At the r²SCAN+rVV10 level, Cs3TmBi2Se6 [C2/m, #12] shows an average volume per atom of 33 Å^3/atom.
At the HSE06 hybrid DFT level, NpBr2F [R3m] shows a calculated band gap of 3.3 eV.
According to r²SCAN+SOC, Co2CrGa [P4/mmm] has a spin contribution to the magnetization of 0.86 T. In the lab, Co2CrGa (Fm-3m) shows a saturation moment per atom of 0.7525 μB.
At the r²SCAN with HSE06 band edges level, a Se self-interstitial (Se_i) in HgBeSe2 [Pna2_1, #33] shows a number of unpaired electrons per defect of charge +2 of 0.00, a number of unpaired electrons per defect of charge +1 of 1 and a number of unpaired electrons per defect of charge 0 of 0.00.
According to r2SCAN meta-GGA, EuTaO4 [C2/c] has a square root of the per-axis mean-square displacement (MSD) of Eu at 0 K of 0.030 Å, a square root of the per-axis mean-square displacement (MSD) of Ta at 0 K of 0.027 Å and a square root of the per-axis mean-square displacement (MSD) of O at 0 K of 0.055 Å.
According to r2SCAN meta-GGA, In3Ga3SSe5 [Cm, #8] has a calculated band gap of 1.2 eV.
At the HSE06 hybrid DFT level, Ba3N2 [R-3c] shows a calculated E_g (direct) of 0.81 eV.
According to r2SCAN meta-GGA, Cd2Sn2GeTe3Se2 [R3m] (gap: own, wavelength: 589, thickness: 500) has a calculated absorption onset relative to the band gap of 0.05 eV, a calculated Kane energy at the minimum direct band gap of 1.46 eV, a n at 589 nm of 5.25 and an optical birefringence at 589 nm of 1.218.
According to r2SCAN meta-GGA, YAl2Si2 [P-3m1, #164] has a linear strain along a (%) per 1% increase in volume of 0.33 and a Δc/c (%) per 1% ΔV/V of 0.33.
At the HSE06 hybrid DFT level, a Tl atom occupying a Si site (TlSi) in amorphous SiO2 (site-averaged) (remark: this method missed its lab check; a learned potential made the glass; HSE06 spreads holes too much in silica) shows a vertical trap level above the valence band edge for q = 0 → -1 of 4.08 eV, an unrelaxed charge transition level, energy below E_CBM, 0 → -1 in the 0 geometry of 3.41 eV, a vertical trap level above the valence band edge for q = -1 → 0 of 0.85 eV, an unrelaxed charge transition level, energy below E_CBM, -1 → 0 in the -1 geometry of 6.65 eV, a vertical trap level above the valence band edge for q = -2 → -1 of 4.81 eV and an unrelaxed charge transition level, energy below E_CBM, -2 → -1 in the -2 geometry of 2.68 eV.
According to r²SCAN+rVV10 with HSE06 band edges, Cl on S's site in orthorhombic SiS2 [Ibam] (in the growth that favours it most) has a defect formation energy of the +1 charge state for E_F at the valence band edge of -0.15 eV, a defect formation energy of the 0 charge state for E_F at the valence band edge of 1.85 eV and a defect formation energy of the -1 charge state for E_F at the valence band edge of 4.74 eV.
At the r2SCAN meta-GGA level, YRuSi3 [I4mm, #107] (spin-orbit: if heavy) shows an ω_log (r2SCAN, with any SOC correction) of 20.4 meV, a clean-limit London penetration depth (r2SCAN, with any spin-orbit correction) of 56 nm, a ξ_clean (r²SCAN, incl. spin-orbit coupling correction, if any) of 150 nm, a relative spread of the superconducting gap over the Fermi surface (r2SCAN, with any SOC correction) of 52 % and a λ × mean-squared phonon energy from r2SCAN (SOC correction included, if any) of 372 meV².
According to r2SCAN meta-GGA, HfZrTi2Mn8 [R3m, #160] has an average volume per atom of 15 Å^3/atom.
According to r²SCAN+rVV10, C9H7N7 [Pc] has a formation energy relative to the convex hull of 274 meV per atom, an atomisation energy per atom of 5.09 eV per atom and a density of 1.65 g/cc.
At the PBEsol+D3(BJ) level, BaSrAuAs [F-43m, #216] shows an orientationally averaged effective hole mass (harmonic average) of 0.187 m₀.
According to r2SCAN meta-GGA, MgNi2As2 [C2/m, #12] has a CIE 1976 lightness of 74, a CIELAB red-green coordinate a* of 0.00, a CIELAB b* (+ yellow, − blue) of 1 and a chroma in the CIE L*a*b* colour space of 1.
According to r²SCAN+rVV10, C8H12Br4CuN6 [P2_1/c, #14] has a closest N–H contact distance of 1.02 Å, a closest C–H contact distance of 1.08 Å, a closest C–N contact distance of 1.32 Å, a closest H–Br contact distance of 2.34 Å and a closest Cu–Br contact distance of 2.43 Å.
At the r²SCAN+rVV10 level, CuSe2(101) on an InGaSb2(001) [zincblende (100)] substrate (remark: this method failed a lab check: work of separation) shows an interfacial work of separation of 0.73 J/m².
According to G0W0@r²SCAN, V2Si2O7 [P-1, #2] (start: r²SCAN) has an E_g (G0W0/r2SCAN) of 2.60 eV, a smallest direct QP gap between same-spin bands from single-shot GW on r2SCAN of 2.61 eV, an exchange splitting of the conduction band minimum from G0W0 on top of r2SCAN of 0.00 eV and a VBM spin splitting from G0W0 with an r2SCAN starting point of 0.00 eV.
At the r²SCAN+rVV10 level, C11H11I2N5O4 [C2/c, #15] shows an E_form of -0.2 eV per atom.
At the r²SCAN+SOC level, VFeNiRh [Pmmm, #47] shows a m_orb(V) for M ∥ a of -0.010 μ_B, a m_orb(Ni) for M ∥ a of 0.020 μ_B and an orbital magnetic moment of vanadium with spins along the b axis of -0.017 μ_B.
According to HSE06 hybrid DFT, the N-C pair (NO–CO) in baddeleyite-type HfO2 (remark: the host may rearrange around C_O–N_O(+5); a level of C_O–N_O may be missing) has a (+5/+3) defect level above the top of the valence band of 2.16 eV and a (+5/+3) defect level below the bottom of the conduction band of 3.53 eV.
At the r2SCAN meta-GGA level, Ba2AuAl7 [P4mm] shows a g(E_F) of 0.33 per eV per atom.
At the r2SCAN meta-GGA level, BaLaZnRuO6 [P1, #1] shows an elastic constant C11 of 228 GPa, an elastic constant C12 of 116 GPa, an elastic constant C13 of 101 GPa, an elastic constant C22 of 248 GPa, an elastic constant C23 of 108 GPa and an elastic constant C33 of 240 GPa.